Calculated properties

- laurionite-type lead hydroxyiodide, S on the O site, host decomposition products as atomic reservoirs: r²SCAN with HSE06 band edges (remark: further charges may be stable) defect formation energy ΔH_D,q (q = +3, E_F = E_V) 0.39 eV, defect formation energy ΔH_D,q (q = +2, E_F = E_V) 0.26 eV, defect formation energy ΔH_D,q (q = +1, E_F = E_V) 0.84 eV, defect formation energy ΔH_D,q (q = 0, E_F = E_V) 1.44 eV, defect formation energy ΔH_D,q (q = -1, E_F = E_V) 5.09 eV, defect formation energy ΔH_D,q (q = -2, E_F = E_V) 7.70 eV
- MoRh6Pd (space group P4/mmm, no. 123): r2SCAN energy width ΔE of the hyperbolic window 0.00 eV, mean imaginary dielectric constant ε₂ due to interband transitions at wavelengths of 800 to 2500 nm 89
- Sb2S3 (antimony trisulfide) (space group P21/c, no. 14), holes: HSE06 with spin–orbit coupling Seebeck coefficient α for a doping density of 1e+18/cm³ at 300 K 586 μV K⁻¹, Seebeck coefficient α for a doping density of 1e+19/cm³ at 300 K 390 μV K⁻¹, Seebeck coefficient α for a doping density of 1e+20/cm³ at 300 K 206 μV K⁻¹, Seebeck coefficient α for a doping density of 1e+21/cm³ at 300 K 69 μV K⁻¹
- wurtzite AlN (space group P63mc), Mg on Al's site next to Zn on Al's site: HSE06 (remark: another spin is within 0.1 eV) total magnetization for charge state q = +1 3 μB
- film of Re(0001) on rock salt-type MgO(110): r²SCAN+rVV10 (remark: this method failed a lab check: a work of adhesion's change between two substrates) interfacial work of separation 2.24 J m⁻², effective work of adhesion min(W_sep, 2γ_metal) 2.24 J m⁻², contact angle 108 deg
- KAu2P (space group I-42d, no. 122), -0.75% (001) biaxial strain: HSE06 (remark: doubtful) calculated VBM–CBM gap 1.36 eV
- VCr3Pd12 (space group P4/mmm, no. 123): r2SCAN vanadium electric field gradient (V_zz) -0.98 ×10²¹ V/m², η of the EFG at V 0.00, absolute value of the nuclear quadrupole coupling constant of vanadium 1.24 MHz, max. NQR freq. (V) 0.265 MHz
- Mg2CdTe3 (space group Cc): r2SCAN r2SCAN λ_ep at a hole doping of 0.1 h⁺/atom 0.49, Allen–Dynes log-average phonon frequency (0.1 holes/atom, r2SCAN) 4.8 meV, superconducting critical temperature T_c at a hole doping of 0.1 per atom (anisotropic theory, r2SCAN) 0.4 K, r2SCAN T_c for p-type doping of 0.1 holes per atom 0.4 K
- monoclinic GaTe (space group C2/m): r²SCAN and r²SCAN+rVV10 electronic dielectric constant 8.66, ionic permittivity 2.06, RI 2.94, n_max − n_min 0.359, optical reflectivity at photon energies below E_g 0.243, electronic contribution to the polarizability 10.4 Å³ per formula unit [experiment: electronic permittivity 6.2]
- InGaSb2(100) [zincblende (110)] deposited on KPrTe2(10-14): r²SCAN+rVV10 interfacial work of separation 0.48 J m⁻², shortest film–substrate distance 3.01 Å, interfacial dipole 0.71 eV
- B0.923Al0.077As (space group F-43m), random alloy: r2SCAN mixing enthalpy 66.0 meV/atom, regular-solution interaction parameter 1.859 eV per shared site, density ρ 5.04 g cm⁻³, relative volume deviation from Vegard's law 0.3 %
- CaEu3Nb2O9 (space group P-3m1, no. 164): r2SCAN volume per atom 14.2 Å³ per atom
- Y12MgCo5 (space group Immm, no. 71): r2SCAN mean Y Bader volume 21.7 Å³, mean Mg Bader volume 39.3 Å³, mean Co Bader volume 28.6 Å³
- ScPtCu2 (space group I4/mmm, no. 139): r2SCAN unscreened intraband plasma energy 5.25 eV, minimum unscreened plasma energy over polarizations 4.76 eV, lowest-energy plasmon 13.62 eV, solar absorptance of an opaque sample 49 %, T_vis of a 10 nm film 23 %, energy width ΔE of the hyperbolic window 0.00 eV
- Mg2Au3In (space group P4/mmm, no. 123): r2SCAN interband part of Im ε(ω) at a photon energy of 3 eV 4.2, interband part of Im ε(ω) at a photon energy of 5 eV 3.2
- IrSbAs (001) (space group P21/c, no. 14), 8.8 Å thin film: r2SCAN mean nearest-neighbor separation 2.458 Å, slab thickness between the outermost nuclei 7.060 Å, minimum nearest-neighbour distance 2.361 Å
- B2 PdCu (space group Pm-3m, no. 221), (111) plane strained biaxially by -1.5%, remaining dimensions unchanged: HSE06 lowest zone-center optical phonon frequency (negative if imaginary) 211.5 cm^-1
- BaRh6Si4 (space group P-6m2): r2SCAN barium electric field gradient (V_zz) 1.50 ×10²¹ V/m², η of the EFG at Ba 0.00, absolute value of the nuclear quadrupole coupling constant of barium 8.53 MHz, max. NQR freq. (Ba) 4.27 MHz
- Sr4MnTiO8 (space group Cmmm, no. 65): r²SCAN+U and HSE06 frequency ω of the strongest infrared-active mode 384 cm^-1, band strength A of the most intense IR absorption 3633 km/mol, combined IR intensity of all vibrational modes 17979 km/mol, frequency of the highest polar LO mode 750 cm^-1
- V3S(101) deposited on WP2(010): r²SCAN+rVV10 interfacial work of separation 3.06 J m⁻², shortest film–substrate distance 2.23 Å, Φ(V3S) − Φ(WP2) -1.25 eV
- Ba6SbS4 (space group Cmcm, no. 63): r²SCAN+rVV10 ΔH_f -2.06 eV per atom
- CuMgScS3 (space group P21/m): r2SCAN B/G ratio 3.35, longitudinal speed of sound 5.35 km/s, shear wave velocity 2.47 km/s, average sound velocity 2.79 km/s, Debye temperature T_D 317 K, amorphous limit of the lattice thermal conductivity 0.84 W/(m·K)
- Li4Y3InS8 (space group R-3m): HSE06 calculated VBM–CBM gap 2.13 eV
- V4GaGe (space group P4/mmm, no. 123), -1% (001) biaxial strain: HSE06 volume per atom 13.3 Å³ per atom
- Pb2SnS3 (010) (space group Pmmn, no. 59), 6.2 Å thin film: HISS calculated smallest direct gap 1.469 eV
- BiMnO3 (bismuth manganite) (space group Cc, no. 9): HSE06 calculated E_g (direct) 0.56 eV [experiment: BiMnO3 (monoclinic distorted perovskite, C2/c): band gap 0.9 eV (powder, soft X-ray emission and absorption)]
- ordered PbZr0.5Ti0.5O3 (space group R3m, no. 160), Mo on the Ti site: HSE06 ZPL position for hole capture by a center of charge +1 2.16 eV, Franck–Condon shift for hole capture at charge +1 1.00 eV, average phonon energy for hole capture in charge state +1 79 meV, classical barrier height E_b for nonradiative h⁺ capture at q = +1 0.34 eV, free-to-bound emission peak (radiative hole capture, initial q = +1) 1.16 eV, PL FWHM (300 K, hole capture, initial charge +1) 0.69 eV
- BaCu3Ti4O12 (space group Im-3): r2SCAN K_0 220 GPa
- Mn4FeCo10Ga5 (space group R-3m, no. 166): r2SCAN nearest-neighbour bond length d(Mn–Co) 2.42 Å, nearest-neighbour bond length d(Co–Ga) 2.44 Å, nearest-neighbour bond length d(Fe–Co) 2.44 Å
- ordered AlSb0.5P0.5 (space group I-42d, no. 122): r²SCAN+rVV10 shifted to the HSE06 gap refractive index perpendicular to the c axis at 589 nm 3.31, RI at 589 nm (along c) 3.29
- FeCo4 (space group I4/m, no. 87): r2SCAN ΔH_f -0.08 eV per atom
- Ag2CuPS4 (space group I-4, no. 82), Ag and Cu on each other's sites, charge: 0: r2SCAN energy cost of swapping two nearby atoms 0.23 eV